{"formula": "D022 Al₃Mo", "xc": "DFT-PBE", "average volume per atom [Å^3/atom]": 15.2, "expt.": "Al3Mo (Cm): volume = 15.11 Å³/atom (diffraction)"}
{"formula": "layered RhLiO₂", "xc": "DFT-PBEsol", "average volume per atom [Å^3/atom]": 9.3}
{"formula": "TiZrC", "sg": "R3m, rhombohedral", "xc": "PET-OMat-S (machine-learned potential)", "average volume per atom [Å^3/atom]": 15.2}
{"formula": "GaSb", "xc": "DFT-PBE", "average volume per atom [Å^3/atom]": 30.0}
{"formula": "AlTi₂Si₃", "sg": "Amm2, orthorhombic", "xc": "DFT-r2SCAN", "average volume per atom [Å^3/atom]": 14.5}
{"formula": "CuZr₂", "sg": "I4/mcm, tetragonal", "xc": "DFT-r2SCAN", "average volume per atom [Å^3/atom]": 19.0, "expt.": "CuZr2 (I4/mmm): volume = 19.33 Å³/atom (diffraction)"}
{"formula": "Na2PtTe2", "sg": "Cmc21", "xc": "DFT-r2SCAN", "average volume per atom [Å^3/atom]": 27.5}
{"formula": "Li₅KSe₃", "sg": "P3m1, trigonal", "xc": "r2SCAN+rVV10", "average volume per atom [Å^3/atom]": 19.0}
{"formula": "TiTa₂C₃", "sg": "Immm, orthorhombic", "xc": "PET-OMAD-S (machine-learned potential)", "average volume per atom [Å^3/atom]": 10.6}
{"formula": "Mo₂VP", "sg": "I4̄2m, tetragonal", "xc": "DFT-r2SCAN", "average volume per atom [Å^3/atom]": 13.9}
{"formula": "CrB-type PtNd", "xc": "DFT-r2SCAN", "average volume per atom [Å^3/atom]": 24.1, "expt.": "volume = 23.51 Å³/atom (diffraction)"}
{"formula": "bcc V", "case": "+0.5% uniaxial strain along [001]", "xc": "MEAM (force field)", "average volume per atom [Å^3/atom]": 13.9, "expt.": "unstrained V (Im-3m): volume = 13.82 Å³/atom (diffraction)"}
{"formula": "anti-Ruddlesden-Popper Bi₂Ba₄O", "xc": "DFT-PBE", "average volume per atom [Å^3/atom]": 38.0}
{"formula": "VS₃", "sg": "P2₁/m, monoclinic", "xc": "DFT-r2SCAN", "average volume per atom [Å^3/atom]": 18.5}
{"formula": "GaLi₅Se₄", "sg": "I4̄2m, tetragonal", "xc": "HSEsol", "average volume per atom [Å^3/atom]": 20.5}
{"formula": "CrCoNaF₆", "sg": "R3, rhombohedral", "xc": "r2SCAN+U", "average volume per atom [Å^3/atom]": 12.6}
{"formula": "K2NiP", "sg": "P21/m", "xc": "r2SCAN+rVV10", "average volume per atom [Å^3/atom]": 33.2}
{"formula": "CuTiH", "sg": "P4/mmm, tetragonal", "xc": "DFT-r2SCAN", "average volume per atom [Å^3/atom]": 9.9}
{"formula": "ZnSe", "xc": "PBE+SOC", "average volume per atom [Å^3/atom]": 24.3, "expt.": "volume = 22.55 Å³/atom (diffraction)"}
{"formula": "Cu2BrCl", "sg": "P-4m2", "xc": "PET-OMAD-S (machine-learned potential)", "average volume per atom [Å^3/atom]": 20.1}
{"formula": "ZrWTi2C4", "sg": "I-4m2", "xc": "DFT-r2SCAN", "average volume per atom [Å^3/atom]": 10.8}
{"formula": "MnSn2F6", "sg": "P42/m", "xc": "r2SCAN+U", "average volume per atom [Å^3/atom]": 22.7}
{"formula": "LaAs2O4I", "sg": "Amm2", "xc": "r2SCAN+rVV10", "average volume per atom [Å^3/atom]": 19.0}
{"formula": "AlSb", "xc": "DFT-r2SCAN", "average volume per atom [Å^3/atom]": 29.4, "expt.": "volume = 28.86 Å³/atom (diffraction)"}
{"formula": "HgAgS", "sg": "Cmcm, orthorhombic", "xc": "DFT-PBEsol", "average volume per atom [Å^3/atom]": 24.1}
{"formula": "CdPbS2", "sg": "P-4m2", "xc": "DFT (LDA)", "average volume per atom [Å^3/atom]": 28.3}
{"formula": "MgCN2", "sg": "R-3m", "case": "no spin", "xc": "r2SCAN+rVV10", "average volume per atom [Å^3/atom]": 10.8}
{"formula": "AlLi₅Te₄", "sg": "P2₁/m, monoclinic", "xc": "PBE+D3", "average volume per atom [Å^3/atom]": 22.9}
{"formula": "luzonite Ga₃AlAs₄", "sg": "P4̄3m, cubic", "xc": "GFN1-xTB (tight binding)", "average volume per atom [Å^3/atom]": 23.4}
{"formula": "CoFeSi", "sg": "P3̄m1, trigonal", "xc": "DFT-r2SCAN", "average volume per atom [Å^3/atom]": 10.7}
{"formula": "RbO₃Cl", "sg": "R3m, rhombohedral", "xc": "MS2", "average volume per atom [Å^3/atom]": 17.9, "expt.": "volume = 17.51 Å³/atom (diffraction)"}
{"formula": "BeHgF₄", "sg": "I4₁/amd, tetragonal", "xc": "r2SCAN+rVV10", "average volume per atom [Å^3/atom]": 12.4}